Calculated properties

Compound & Symmetry & System & Method & Average volume per atom [Å^3/atom] & lab value \\
\hline
Pt1 Sb1 Se1 & P2$_1$3, no. 198 & - & MS-PBEl & 21.3 & - \\
Nb1 V3 W4 & P4/mmm, no. 123 & - & DFT-r2SCAN & 15.0 & - \\
Hg1 O2 Zn1 & I$\bar{4}$m2, no. 119 & - & r²SCAN+rVV10 & 16.0 & - \\
Ga2 O9 Y4 & Pbcn, no. 60 & - & DFT-r2SCAN & 12.6 & - \\
Cu1 Ga1 Ni1 Zr1 & F$\bar{4}$3m, no. 216 & - & DFT-r2SCAN & 14.3 & - \\
Li7(NH)3(NH2) & Pna21 & - & DFT-r2SCAN & 8.0 & - \\
Ag1 In1 Li2 & F$\bar{4}$3m, no. 216 & - & DFT-r2SCAN & 17.5 & volume 17.74 Å³/atom (diffraction) \\
In1 N2 Y3 & P6$_3$/mmc, no. 194 & - & DFT-r2SCAN & 18.9 & - \\
C$_2$H$_6$N$_4$Se$_2$ & P2$_1$/c, no. 14 & under an applied pressure of 4.5 GPa & r²SCAN+D3(BJ)-ATM & 9.7 & - \\
RbPa(BO3)2 & C2/c & - & DFT-r2SCAN & 15.2 & - \\
C1 Co1 Pd1 Y2 & P4/mmm, no. 123 & - & PET-OMat-S (machine-learned potential) & 17.8 & - \\
Ru2As3 & C2/m & - & DFT-r2SCAN & 16.5 & - \\